Calculated properties

At the r²SCAN level, ordered Gd₂W₁.₇₅Mo₁.₂₅O₁₂ in P1 shows a computed energy gap of 4.64 eV.

At the HSE06 level, K₂LiCeCl₆ in P2₁/c shows a computed energy gap of 4.85 eV.

According to HSE06, MgTiTa in P4/nmm has a computed energy gap of 0.00 eV.

According to LDA, skippenite (Bi2Se2Te) in R-3m (+0.75% biaxial strain in the (0001) plane) has a computed energy gap of 0.39 eV. In experiments on unstrained Bi2Se2Te (alloy, R-3m), the band gap is 0.25 eV (ARPES at 10-80 K).

According to DD-RSH-CAM, LaLuAl₂O₆ in P3̄m1 (P = 10 GPa) has a computed energy gap of 6.74 eV.

At the HSE06 level, CrN₆H₁₈I₇ in C2/m shows a computed energy gap of 2.35 eV.

At the HSE06 level, Ti₃Se₄ in P6₃/m shows a computed energy gap of 0.00 eV. Measurements on Ti3Se4 (C2/m) find a band gap of 0 eV (metallic, no gap).

At the HSE06 level, RhPt2Cu in P4/mmm shows a computed energy gap of 0.00 eV.

According to HSE06, Ca5Ga2Sb6 in Pbam has a computed energy gap of 0.37 eV. As measured, it has a band gap of 0.43 eV (orthorhombic).

According to mBEEF, Sc2Ag3 in I4/mmm (at 10 GPa) has a computed energy gap of 0.00 eV.

According to B3PW91, BaYCuTe3 in Cmcm has a computed energy gap of 1.67 eV.

According to r²SCAN, NaPtH3 in Cmcm has a computed energy gap of 0.00 eV.

At the HSE06 level, NaCaFe₂Cl₈ in P1̄ shows a computed energy gap of 0.16 eV.

At the PBEsol level, Cr₂MoS₂Se₄ in P3m1 shows a computed energy gap of 0.56 eV.

At the r²SCAN level, SrRh₄Ga₆ in P6̄m2 shows a computed energy gap of 0.00 eV.

According to LDA, Al₃GaBP₅ in Cm (+2% strain applied along the [001] axis) has a computed energy gap of 0.99 eV.